## SnSeO (space group P3_1)
PET-MAD-S 1.6 (machine-learned potential) results
bulk modulus: 23 GPa

## L12 ZrRh3 (space group Pm-3m)
PBEsol results
bulk modulus: 239 GPa

## BiGaF6 (space group R-3)
PET-MAD-S 1.6 (machine-learned potential) results
bulk modulus: 22 GPa

## MgHf5N6 (space group C2/m)
r2SCAN results
bulk modulus: 261 GPa

## Ni8Ir (space group I4/mmm)
r2SCAN results
bulk modulus: 231 GPa

## NbCoNiRu (space group Pmmm)
r2SCAN results
bulk modulus: 226 GPa

## TiMoCo5Pt (space group Pmm2)
PBEsol results
bulk modulus: 268 GPa

## ZrNiAuAl (space group P-3m1)
EAM (force field) results
bulk modulus: 109 GPa

## ScZr3Fe8 (space group R3m)
r2SCAN results
bulk modulus: 133 GPa

## α-tin selenide
r²SCANh, Reuss's bound, as under hydrostatic pressure results
bulk modulus: 22 GPa
lab value: bulk modulus 31.1 GPa (alpha-SnSe, GeS type, orthorhombic Pnma, synchrotron powder XRD in DAC)

## Sc2NbWC3H (space group R-3m)
r2SCAN results
bulk modulus: 206 GPa

## molybdenum borocarbide (Mo2BC) (space group Cmcm)
HSE06+D3 results
bulk modulus: 379 GPa

## La8PtSn2 (space group C2/m)
r2SCAN results
bulk modulus: 40 GPa

## Ca2Mg3Pd2 (space group C2/m)
PBEsol results
bulk modulus: 51 GPa

## GdNiGe2 (space group Cmcm)
r2SCAN results
bulk modulus: 108 GPa

## TiZnGa2 (space group P4/mmm)
HSE06 results
bulk modulus: 114 GPa

## Ag2PdO2 (space group C2/m)
r2SCAN results
bulk modulus: 102 GPa

## Sc5BiSe4 (space group Immm)
SevenNet-0 (machine-learned potential) results
bulk modulus: 75 GPa

## SrTaF7 (space group P2_1/m)
r2SCAN results
bulk modulus: 59 GPa

## Zr3WN6 (space group Cmc2_1)
r2SCAN results
bulk modulus: 188 GPa

## Y3AsSe6 (space group Cmc2_1)
r²SCAN+rVV10 results
bulk modulus: 53 GPa

## HoCoNi2B2 (space group Cmmm)
LDA results
bulk modulus: 234 GPa

## CsTe2O6 (space group Fd-3m)
r2SCAN results
bulk modulus: 120 GPa

## MnFe3 (space group Pm-3m)
HSE06 results
bulk modulus: 124 GPa

## Bi4TeSe5 (space group Cm)
GFN1-xTB (tight binding) results
bulk modulus: 48 GPa

## Ti4NbNi4P4 (space group I4/m)
r2SCAN results
bulk modulus: 201 GPa

## In3AsSe6 (space group P-1)
r²SCAN+rVV10 results
bulk modulus: 26 GPa

## Ho4SeS2 (space group R-3m)
r2SCAN results
bulk modulus: 82 GPa

## Hf3ZrC4 (space group Pm-3m)
r2SCAN results
bulk modulus: 242 GPa

## Sr2AgIn (space group P2_1/m)
r2SCAN results
bulk modulus: 26 GPa

## Hf3Fe2Pd (space group P4/mmm)
r2SCAN results
bulk modulus: 153 GPa

## V2NiSi (space group P4/mmm)
SevenNet-l3i5 (machine-learned potential) results
remark: doubtful: the cell is unstable against strain in DFT
bulk modulus: 202 GPa